{"formula": "LiLu5S8", "sg": "P-1, no. 2", "xc": "r²SCAN", "calculated electronic band gap [eV]": 2.15}
{"formula": "Li2Te", "sg": "P63/mmc, no. 194", "xc": "an optimally tuned hybrid (PBE-based)", "tuned SR EXX fraction [%]": 44.3, "WF spread Ω for the orbital used to tune the hybrid [Å²]": 2.88}
{"formula": "ScAuC", "sg": "P63mc, no. 186", "xc": "PBEsol", "min. optical phonon freq. at Γ (imag. as negative) [cm^-1]": 82.63}
{"formula": "hexagonal InN", "case": "+4.5% equibiaxial strain in (0001)", "xc": "PBEsol", "C44 [GPa]": 54.78, "elastic strain energy [meV per atom]": 43.48, "average in-plane stress (tensile positive) [GPa]": 9.645, "Poisson's ratio νH in the Hill approximation": 0.281, "polycrystalline P-wave velocity [km s⁻¹]": 5.096, "vt (polycrystal) [km s⁻¹]": 2.813, "expt.": "InN (P63mc): C44 = 55 GPa (film, grazing-incidence inelastic x-ray scattering)"}
{"formula": "BeB2", "sg": "Fmm2, no. 42", "xc": "r²SCAN", "V/N [Å3/atom]": 7.6}
{"formula": "LiSi2P5", "sg": "C2/m, no. 12", "case": "temperature: 300", "xc": "r2SCAN+rVV10", "4-phonon to total scattering rate ratio for heat-carrying modes (phonon BTE, r2SCAN, 300 K) [%]": 10, "mean free path above which phonons carry half of the heat at room temperature (Boltzmann transport, r²SCAN) [nm]": 79.6}
{"formula": "NaLiPbO3", "sg": "C2/m, no. 12", "xc": "PBEsol", "V/N [Å3/atom]": 12.2}
{"formula": "SmTaO4", "sg": "Cmc21, no. 36", "xc": "r2SCAN+rVV10", "ρ_calc [g cm⁻³]": 8.40, "expt.": "SmTaO4 (C2/c): density = 8.55 g/cm³ (X-ray diffraction)"}
{"formula": "L12 Pt3In", "xc": "LAK", "mean density of states in a window of roughly ±0.2 eV centred on EF [states/eV per atom]": 0.748, "average band velocity magnitude at EF [10⁵ m/s]": 4.086}
{"formula": "NaLi3TiSe4", "sg": "P-43m, no. 215", "xc": "HSE06", "calculated electronic band gap [eV]": 3.15}
{"formula": "W2CrNiB3", "sg": "Cmcm, no. 63", "xc": "r2SCAN+rVV10", "ρ_calc [g cm⁻³]": 12.54, "ΔE vs. competing phases [meV per atom]": 46, "cohesive energy of the solid [eV/atom]": 6.75, "total density of states (TDOS) at EF [per eV per atom]": 0.40}
{"formula": "Be-doped InP (2×10¹⁴ cm⁻³) under +0.6% strain", "xc": "effective-mass theory with HSE06 parameters and dopant level", "remark": "the next with an even envelope", "energy difference between the ground state and the next level [meV]": 25.1}
{"formula": "NbWSi4", "sg": "P4/mmm", "case": "on the lattice of VWSi4", "xc": "PBEsol", "average nearest-neighbor distance [Å]": 2.571, "mean distance between the niobium site and the 10 closest atoms [Å]": 2.600}
{"formula": "LaCl3", "sg": "Fm-3m, no. 225", "xc": "r²SCAN", "ΔHf [eV/atom]": -2.44, "expt.": "LaCl3 (P63/m): formation enthalpy = -263.6 kcal/mol (298 K)"}
{"formula": "zinc-blende GaSb", "sg": "F-43m", "case": "+1.5% biaxial strain in the (110) plane", "xc": "PBEsol", "remark": "doubtful", "strain perpendicular to the (110) plane [%]": -0.964}
{"formula": "AcSF", "sg": "P4/nmm, no. 129", "xc": "r²SCAN", "ΔHf [eV/atom]": -3.51}
{"formula": "Mg2ScCr3S8", "sg": "R-3m", "xc": "r²SCAN", "ρ_calc [g cm⁻³]": 3.07, "ΔE vs. competing phases [meV per atom]": 21, "cohesive energy of the solid [eV/atom]": 4.40}
{"formula": "YPt3", "sg": "Pm-3m, no. 221", "case": "lattice parameters set to ScPt3 values", "xc": "PBE", "mean density of states in a window of roughly ±0.2 eV centred on EF [states/eV per atom]": 0.627, "average band velocity magnitude at EF [10⁵ m/s]": 4.327}
{"formula": "RbSbB2O6", "sg": "Cc, no. 9", "xc": "PBE", "calculated electronic band gap [eV]": 2.54}
{"formula": "K2PtH6", "sg": "Fm-3m, no. 225", "xc": "r²SCAN", "CBM effective mass [m_0]": 0.58}
{"formula": "CaFe2O4-type BaLa2O4", "xc": "r²SCAN", "ρ_calc [g cm⁻³]": 6.34, "ΔE vs. competing phases [meV per atom]": -13, "cohesive energy of the solid [eV/atom]": 6.47}
{"formula": "CdI2-type GeI2", "xc": "HSE06", "calculated direct gap Eg^dir [eV]": 2.59, "expt.": "band gap = 2.59 eV (optical measurement)"}
{"formula": "(H3O)H2OF", "sg": "C2/m, no. 12", "xc": "r2SCAN+rVV10", "magnetic moment [μB/atom]": 0.00}
{"formula": "KIr(SO4)2", "sg": "C2/m, no. 12", "xc": "r²SCAN", "total (electronic + ionic) dielectric constant": 6.0}